Computed values

We ran HSE06 on PtCo₃Ni (R3m, rhombohedral) (remark: doubtful: the cell isn't fully relaxed) and found that its atomic volume is 12.9 Å³ per atom.
When CaCu₄S₃ (Cmcm, orthorhombic) is calculated with r²SCAN, the atomic volume is 16.4 Å³ per atom.
When Mo4Te3 (P21/m) is calculated with r2SCAN+rVV10, the atomic volume is 25.0 Å³ per atom.
When CdSnSTe (Pmm2, orthorhombic) is calculated with TPSS, the atomic volume is 28.4 Å³ per atom.
When C6H10S2 (P21/c) (+1.5% biaxial strain in the (001) plane) is calculated with rVV10, the atomic volume is 10.7 Å³ per atom.
When C10H8N14Zn (P-1) is calculated with r2SCAN+rVV10, the atomic volume is 10.8 Å³ per atom.
We ran r²SCAN on Ba₄InSbO₈ (Cmmm, orthorhombic) and found that its atomic volume is 16.6 Å³ per atom.
When SiSn (P6̄m2, hexagonal) (+1% (0001) biaxial strain) is calculated with TM, the atomic volume is 27.0 Å³ per atom.
When zinc-blende GaSb (F-43m) is calculated with N12, the atomic volume is 28.6 Å³ per atom.
When zinc-blende cadmium telluride (F4̄3m, cubic) is calculated with AFQMC, the atomic volume is 34.4 Å³ per atom. Experimentally, it has a volume of 34.01 Å³/atom (diffraction).
We ran PET-MAD-S 1.6 (machine-learned potential) on La2Pd4Al3Si (P-4m2) (+2.4% biaxial strain in the (100) plane) and found that its atomic volume is 19.8 Å³ per atom.
We ran OFR2 on Ba2Pt2Pd2As3 (I-4m2) and found that its atomic volume is 21.6 Å³ per atom.
When niobium pentoxide (Pmmn, orthorhombic) is calculated with r2SCAN+rVV10, the atomic volume is 13.9 Å³ per atom. Experiment gives Nb2O5 (C2/c) a volume of 11.91 Å³/atom (diffraction).
We ran r2SCAN+rVV10 on C₉H₂₀LiN₃O₂S (P1̄, triclinic) and found that its atomic volume is 8.9 Å³ per atom.
We ran r2SCAN+rVV10 on C₁₄H₈Fe₂N₂O₈Se₂ (P2₁, monoclinic) and found that its atomic volume is 12.2 Å³ per atom.
We ran LDA on RhAl₃ (Cmcm, orthorhombic) and found that its atomic volume is 14.2 Å³ per atom.
We ran HSE06+D3 on hafnium trisulfide (P2₁/m, monoclinic) (+3% strain applied along the [010] axis) and found that its atomic volume is 20.9 Å³ per atom.
We ran r²SCAN on BaYCoMnO5 (Pm) and found that its atomic volume is 12.6 Å³ per atom.
When Au₅Ge (Cmmm, orthorhombic) is calculated with r²SCAN, the atomic volume is 17.9 Å³ per atom.
When InGa₂AlO₆ (P1, triclinic) is calculated with HSE06, the atomic volume is 10.3 Å³ per atom.
When HfTe2 (P63mc) (+1% biaxial strain in the (0001) plane) is calculated with rev-vdW-DF2, the atomic volume is 30.9 Å³ per atom.
When a random alloy of YSc3Ir7Ge6 (Im-3m) is calculated with r²SCAN, the atomic volume is 16.2 Å³ per atom.
We ran HISS+SOC on LaThN₂I (P2₁/m, monoclinic) (under an applied pressure of 3 GPa) and found that its atomic volume is 24.5 Å³ per atom.
When Sr₂AgGe (Fm3̄m, cubic) is calculated with r²SCAN, the atomic volume is 28.5 Å³ per atom.